composition, source, unit cell volume [Å³]
"YbBi2BrO4 (P4/mmm, Z = 1, diffraction)", experimental, 135.3